First-principles data

Al1 Ca1 Ni3 Zn1 in P2/m / DFT-r2SCAN / density 5.79 g/cm³ / cohesive energy 3.86 eV/atom / states at Fermi level 0.53 per eV per atom
Au3 Mg2 O6 Pa1 in P6_322 / DFT-HSE06 / calculated band gap 3.10 eV
Al2 H8 Mg1 in P-3m1 / r²SCAN+rVV10 / density 1.07 g/cm³ / energy above competing phases 56 meV/atom / cohesive energy 2.62 eV/atom [expt.: density 1.1 g/cm³]
B2NP in Amm2, -1.5% uniaxial strain along [100] / PBE+D3 / volume 10.6 Å³ per atom
Al1 O1 P1 Sr1 in P6_3mc / DFT-HSE06 / calculated least direct gap 3.87 eV
Y2O3 in Pmma / DFT-r2SCAN / net magnetic moment 0.00 μB per atom
F6 Hg3 Se2 Si1 in P-3m1 / r²SCAN+D4 / net magnetic moment 0.00 μB per atom
Al2 Te5 in C2/m / DFT-r2SCAN / hole mass in the heaviest direction 1.56 mₑ / holes' distance to the next band at their edge 0.49 eV / electrons' least distance to the next band, among the states near their edge 0.35 eV / holes' least distance to the next band, among the states near their edge 0.20 eV / mean electron mass within the layers in r2SCAN 0.46 mₑ
K2Y3Te4 in P-3m1 / r²SCAN+rVV10 / net magnetic moment 0.00 μB per atom
Al1 In2 N4 Y1 in Cmmm / PET-OMat-S (machine-learned potential) / shear modulus (Hill average) 83.98 GPa / Young's modulus (Hill average) 216.5 GPa / highest zone-centre vibration of the computed cell 581.0 cm⁻¹ / energy of mixing from YAl3N4 and YIn3N4 in the Cmmm structure 38.53 meV/atom / Poisson's ratio (Hill average) 0.289 / longitudinal speed of sound in a polycrystal 6.451 km/s
rock-salt TiC in Fm-3m, at 12 GPa / MEAM (force field) / volume 10.3 Å³ per atom [expt.: TiC (Fm-3m) at ambient pressure: volume 10.13 Å³/atom (diffraction)]
RbNaV2O6 in P-1 / DFT-r2SCAN / bulk modulus 26 GPa
antifluorite Li2Se in Fm-3m / DFT-PBE / volume 18.2 Å³ per atom [expt.: volume 18.05 Å³/atom (diffraction)]
U2RhC2 in I4/mmm / DFT-PBE / net magnetic moment 0.42 μB per atom
Ag1 C1 N1 S1 in P6_3mc / DFT-HSE06 / calculated least direct gap 3.40 eV
ordered In0.75Ga0.25Sb in P-43m / DFT-r2SCAN (remark: doubtful: it includes the strain energy of another functional's geometry) / formation energy -0.24 eV per atom
Ba6 Bi1 Pb2 in I4mm / DFT-r2SCAN / density 5.56 g/cm³ / energy above competing phases 80 meV/atom / cohesive energy 2.99 eV/atom / states at Fermi level 0.16 per eV per atom
Ga1 Li1 O6 Si2 in Ibam / DFT-r2SCAN / calculated band gap 5.14 eV
ordered MoTe0.75S1.25 in Cm, -1.5% isotropic strain within the (100) plane / PET-OMat-S+D3(BJ) (machine-learned potential) / volume 19.5 Å³ per atom
La1 Pt2 Si2 in P4/nmm / DFT-r2SCAN / highest vibration at Γ, without the longitudinal shift 342 cm⁻¹ / lowest optical vibration 60 cm⁻¹ / frequency of La in step with its own copies 116 cm⁻¹
N4 Si3 in R3c / DFT-PBE / density 3.16 g/cm³ / energy above competing phases 146 meV/atom / cohesive energy 5.89 eV/atom [expt.: N4 Si3 (amorphous): density 3.1 g/cm³ (298 K); N4 Si3 (α, P31c): cohesive energy 3993.2 kJ/mol]
Ba1 F6 Pu1 in C2 / DFT-r2SCAN / density 7.20 g/cm³ / cohesive energy 5.36 eV/atom
Mo3 O13 Si2 in P1 / DFT-HSE06 / calculated band gap 3.05 eV
NiBe3 in Pm-3m / DFT-PBE / calculated band gap 0.00 eV
Ca2PBr in R-3m / r²SCAN+rVV10 / density 2.97 g/cm³ / energy above competing phases -39 meV/atom / cohesive energy 4.17 eV/atom
Ac4 Gd1 S5 in I4/m / r²SCAN+rVV10 / density 7.60 g/cm³ / energy above competing phases 35 meV/atom / cohesive energy 5.80 eV/atom / states at Fermi level 0.52 per eV per atom
beta-PdZn in P4/mmm / DFT-r2SCAN / density of states within about 0.2 eV of the Fermi level 0.210 states/eV per atom / mean Fermi velocity 11.12 10⁵ m/s / Drude plasma energy (mean over directions) 7.396 eV / Drude plasma energy (in the basal plane) 6.365 eV / Drude plasma energy (along c) 9.115 eV / resistivity times mean free path, ρλ (mean over directions) 11.03 10⁻¹⁶ Ω m²
P1 Te2 Ti2, two-dimensional crystal, two monolayers in the same orientation, tellurium above phosphorus / rev-vdW-DF2 / density of states within about 0.2 eV of the Fermi level 0.473 states/eV per atom
CaBeSi in P-6m2 / DFT-PBEsol / logarithmic mean energy of the phonons that couple 28.6 meV / London penetration depth without defects 64 nm / coherence length without defects 1423 nm / product of λ and the phonons' mean square energy 555 meV²
rock-salt YN in Fm-3m / DFT-HSE06 / formation energy -1.81 eV per atom [expt.: formation enthalpy -71.5 kcal/mol (fcc, 298 K)]
Sb2 Se2 Sn1 Te2, two-dimensional crystal, bilayer, 180° twist, Te on top of Se / HSE06@PBE (remark: doubtful) / electron affinity 4.67 eV
Sb2 Ti1 in I4/mcm / r²SCAN+rVV10 / density 7.53 g/cm³ / energy above competing phases -50 meV/atom / cohesive energy 3.95 eV/atom / states at Fermi level 0.18 per eV per atom